Simulation summary

Compound, Space group, System, Theory, Result, measured
tetragonal HfOSe, #129, temperature: 300, "PET-OMat, anharmonic (SCPH), at 300 K, on a structure that the potential relaxed and DFT didn't", volume at 300 K by SCPH in a learned potential 15.04 Å³ per atom; vibrational entropy at 300 K by SCPH in a learned potential 81.6 J/(mol K), -
trigonal scandium titanium molybdenum carbide ScTiMo2C4, #164, at: M, "r²SCAN, harmonic", ratio of the lowest phonon gap's upper edge to its lower (1 if there is no gap) by r2SCAN 1.2; zero-point energy by r2SCAN 76.9 meV per atom; vibrational entropy at 298 K by r2SCAN 120.8 J/(mol K); lowest phonon at M (negative if imaginary) by r2SCAN 171 cm⁻¹, -
tetragonal Ra4BiAsO, #107, -, "r²SCAN, harmonic", ratio of the lowest phonon gap's upper edge to its lower (1 if there is no gap) by r2SCAN 1.47; zero-point energy by r2SCAN 17.0 meV per atom; vibrational entropy at 298 K by r2SCAN 368.2 J/(mol K), -
DyOF, R-3m, -, "PBEsol, harmonic", vibrational entropy at 298 K by PBEsol 69.0 J/(mol K); lowest phonon among the waves that double the cell (negative if imaginary) by PBEsol 59 cm⁻¹; highest phonon at Γ without the LO shift by PBEsol 487 cm⁻¹; mean phonon frequency by PBEsol 288 cm⁻¹; zero-point energy by PBEsol 53.6 meV per atom; ratio of the lowest phonon gap's upper edge to its lower (1 if there is no gap) by PBEsol 1, -
B1 RbF, -, -, DFT (PBEsol), mean linear thermal expansion coefficient at 300 K 34.67 10⁻⁶/K; mean Grüneisen parameter at 300 K 1.661; heat capacity at constant pressure at 300 K 50.62 J/(mol K); entropy at 298.15 K 80.84 J/(mol K), "linear thermal expansion coefficient 27 10⁻⁶/K (rock-salt), Grüneisen parameter 1.411 (rock salt, single crystal, 295 K, ultrasonic pulse), heat capacity 50.67 J/(mol K) (rock-salt, 298 K), standard entropy 72.8 J/(mol K) (298.15 K)"
trigonal yttrium zinc aluminum phosphide YZn4Al4P8, #156, -, "PBEsol, quasi-harmonic to first order, at constant pressure, with the electrons' part, if any", heat capacity at constant pressure at 300 K by PBEsol 372 J/(mol K), -
hcp Ru, P63/mmc, at 4.5 GPa, DFT (PBEsol), entropy at 298.15 K 26.88 J/(mol K), "Ru (hcp, P63/mmc) at ambient pressure: standard entropy 28.53 J/(mol K) (298 K)"
tetragonal calcium cobalt germanide CaCo2Ge2, #139, -, DFT (PBEsol), lowest optical phonon at the zone centre (negative if imaginary) 146.1 cm⁻¹; mean linear thermal expansion coefficient at 300 K 11.11 10⁻⁶/K; mean Grüneisen parameter at 300 K 1.463; heat capacity at constant pressure at 300 K 117.90 J/(mol K); entropy at 298.15 K 145.30 J/(mol K), -
cubic potassium telluride K2Te, #225, -, "r²SCAN+rVV10, quasi-harmonic to first order, at constant pressure, with the electrons' part, if any", heat capacity at constant pressure at 300 K by r2SCAN 75.6 J/(mol K), -
sodium chloride NaCl, -, -, DFT (PBEsol), mean linear thermal expansion coefficient at 300 K 38.43 10⁻⁶/K; mean Grüneisen parameter at 300 K 1.657; heat capacity at constant pressure at 300 K 50.58 J/(mol K); entropy at 298.15 K 71.94 J/(mol K), "linear thermal expansion coefficient 40 10⁻⁶/K (halite, 273 to 373 K), Grüneisen parameter 1.62 (adiabatic decompression), heat capacity 50.51 J/(mol K) (298 K), standard entropy 72.13 J/(mol K) (halite, 298 K)"
hexagonal Ir-Zn compound IrZn, #187, element: Zn, "PBEsol, harmonic", ratio of the lowest phonon gap's upper edge to its lower (1 if there is no gap) by PBEsol 1.07; zero-point energy by PBEsol 27.7 meV per atom; vibrational entropy at 298 K by PBEsol 70.8 J/(mol K); harmonic heat capacity at 298 K by PBEsol 47.6 J/(mol K); mean frequency of Zn's vibrations by PBEsol 173 cm⁻¹; root-mean-square displacement of Zn along one axis at 298 K by PBEsol 0.075 Å, -
CuAu-type NbIr, -, -, DFT (PBEsol), lowest optical phonon at the zone centre (negative if imaginary) 151.4 cm⁻¹; mean linear thermal expansion coefficient at 300 K 7.046 10⁻⁶/K; thermal expansion coefficient across the c axis at 300 K 7.399 10⁻⁶/K; thermal expansion coefficient along the c axis at 300 K 6.340 10⁻⁶/K; mean Grüneisen parameter at 300 K 2.285; heat capacity at constant pressure at 300 K 49.54 J/(mol K), -
rhombohedral lithium molybdenum oxide LiMoO2, #166, -, "harmonic phonons (r²SCAN+U, with PBEsol+U's Born charges)", harmonic heat capacity at 298 K by r2SCAN+U 78.4 J/(mol K), -
cubic tin lead telluride SnPb3Te4, #221, -, DFT (PBEsol), heat capacity at constant pressure at 300 K 206.56 J/(mol K); entropy at 298.15 K 430.96 J/(mol K), -
cubic nickel titanium sulfide NiTi2S4, #227, -, "PBEsol, quasi-harmonic to first order, at constant pressure, with the electrons' part, if any", heat capacity at constant pressure at 300 K by PBEsol 158.2 J/(mol K), -
tetragonal Co-Cu-Al compound CoCu2Al, #123, -, PET-OMAD-S (machine-learned potential), lowest optical phonon at the zone centre (negative if imaginary) 180.0 cm⁻¹; mean linear thermal expansion coefficient at 300 K 11.85 10⁻⁶/K; mean Grüneisen parameter at 300 K 1.786; heat capacity at constant pressure at 300 K 92.60 J/(mol K); entropy at 298.15 K 108.00 J/(mol K), -
tetragonal potassium sodium beryllium fluoride KNa2BeF5, #140, element: Na, "a learned potential, harmonic, on a structure that the potential relaxed and DFT didn't", ratio of the lowest phonon gap's upper edge to its lower (1 if there is no gap) by a learned potential 1.08; zero-point energy by a learned potential 54.0 meV per atom; vibrational entropy at 298 K by a learned potential 231.3 J/(mol K); mean frequency of Na's vibrations by a learned potential 168 cm⁻¹, -
zircon-type LuPO4, I41/amd, -, PET-OMAD-S (machine-learned potential), lowest optical phonon at the zone centre (negative if imaginary) 95.70 cm⁻¹; mean linear thermal expansion coefficient at 300 K -0.679 10⁻⁶/K; thermal expansion coefficient across the c axis at 300 K 0.201 10⁻⁶/K; thermal expansion coefficient along the c axis at 300 K -2.439 10⁻⁶/K; mean Grüneisen parameter at 300 K -0.090; heat capacity at constant pressure at 300 K 103.98 J/(mol K), "linear thermal expansion coefficient 6.44 10⁻⁶/K (zircon, 298 to 1273 K, average over axes, high-temperature XRD), linear thermal expansion coefficient 6 10⁻⁶/K (in the basal plane, 298 to 1273 K, high-temperature powder XRD), linear thermal expansion coefficient 7.2 10⁻⁶/K (along c, 298 to 1273 K, high-temperature powder XRD), heat capacity 99.72 J/(mol K) (298.15 K, fit to adiabatic and drop calorimetry)"
osarsite (OsAsS), P21/c, -, PET-OMAD-S (machine-learned potential), lowest optical phonon at the zone centre (negative if imaginary) 122.9 cm⁻¹; mean linear thermal expansion coefficient at 300 K 5.729 10⁻⁶/K; mean Grüneisen parameter at 300 K 1.284; heat capacity at constant pressure at 300 K 66.27 J/(mol K); entropy at 298.15 K 73.62 J/(mol K), -
hexagonal molybdenum thallium arsenide Mo3Tl2As3, #187, -, "a learned potential, quasi-harmonic to first order, at constant pressure, on a structure that the potential relaxed and DFT didn't", heat capacity at constant pressure at 300 K by a learned potential 194.4 J/(mol K), -
CsI, Fm-3m, -, DFT (PBEsol), mean linear thermal expansion coefficient at 300 K 39.99 10⁻⁶/K; mean Grüneisen parameter at 300 K 1.629; heat capacity at constant pressure at 300 K 52.56 J/(mol K); entropy at 298.15 K 126.18 J/(mol K), "CsI (CsCl type, Pm-3m): Grüneisen parameter 1.94 (286 K, from expansion, bulk modulus and heat capacity, ultrasonic pulse); CsI (Pm-3m): linear thermal expansion coefficient 50 10⁻⁶/K (298 to 323 K), heat capacity 52.8 J/(mol K) (298.15 K, evaluated compilation); CsI (cubic, Pm-3m): standard entropy 123 J/(mol K)"
HfRhSi, P-62m, -, "a learned potential, harmonic, at constant volume, on a structure that the potential relaxed and DFT didn't", harmonic heat capacity at 298 K by a learned potential 67.8 J/(mol K), -
orthorhombic BaCuSi2O6, #63, -, "PET-OMat, harmonic (on a structure that the potential relaxed and DFT didn't)", ratio of the lowest phonon gap's upper edge to its lower (1 if there is no gap) by a learned potential 1.08; zero-point energy by a learned potential 77.6 meV per atom; vibrational entropy at 298 K by a learned potential 207 J/(mol K); harmonic heat capacity at 298 K by a learned potential 177 J/(mol K), -
rhombohedral scandium aluminum nitride ScAlN2, #160, -, DFT (PBEsol), entropy at 298.15 K 54.28 J/(mol K), -
shandite-type Pd3Pb2S2, -, -, "PBEsol, harmonic", ratio of the lowest phonon gap's upper edge to its lower (1 if there is no gap) by PBEsol 1.58; zero-point energy by PBEsol 26.7 meV per atom; vibrational entropy at 298 K by PBEsol 286.3 J/(mol K); harmonic heat capacity at 298 K by PBEsol 165.2 J/(mol K), -
monoclinic cesium lead indium oxide CsPb2InO6, #12, -, "PBEsol, harmonic, at constant volume", harmonic heat capacity at 298 K by PBEsol 209 J/(mol K), -
B1 AgBr, -, -, PET-OMAD-S (machine-learned potential), mean linear thermal expansion coefficient at 300 K 27.15 10⁻⁶/K; mean Grüneisen parameter at 300 K 2.299; heat capacity at constant pressure at 300 K 52.00 J/(mol K); entropy at 298.15 K 105.90 J/(mol K), "linear thermal expansion coefficient 34.1 10⁻⁶/K (295 K, compiled room-temperature measurements), Grüneisen parameter 2.28 (expansion), heat capacity 52.38 J/(mol K) (cubic), standard entropy 107 J/(mol K) (cubic, 298 K)"
rhombohedral cesium rubidium bromide Cs4RbBr5, #166, -, "r²SCAN, harmonic, at constant volume", harmonic heat capacity at 298 K by r2SCAN 247 J/(mol K), -
TaN, I41md, -, PET-OMAD-S (machine-learned potential), entropy at 298.15 K 38.06 J/(mol K), TaN (phase not stated): standard entropy 42.7 J/(mol K) (298 K)
trigonal Pt-Al compound Pt2Al3, #164, -, PET-OMAD-S (machine-learned potential), lowest optical phonon at the zone centre (negative if imaginary) 111.5 cm⁻¹; mean linear thermal expansion coefficient at 300 K 10.26 10⁻⁶/K; mean Grüneisen parameter at 300 K 1.969; heat capacity at constant pressure at 300 K 115.05 J/(mol K); entropy at 298.15 K 147.55 J/(mol K), -
cubic barium strontium chloride Ba3SrCl8, #221, -, DFT (PBEsol), mean electronic relative permittivity 3.042; mean linear thermal expansion coefficient at 300 K 22.43 10⁻⁶/K; mean Grüneisen parameter at 300 K 1.777; heat capacity at constant pressure at 300 K 299.9 J/(mol K); entropy at 298.15 K 481.4 J/(mol K); long-wavelength refractive index (mean over directions) 1.744, -
tetragonal In2PN, #115, -, PET-OMAD-S (machine-learned potential), mean linear thermal expansion coefficient at 300 K 6.250 10⁻⁶/K; mean Grüneisen parameter at 300 K 0.959; heat capacity at constant pressure at 300 K 86.04 J/(mol K); entropy at 298.15 K 110.56 J/(mol K), -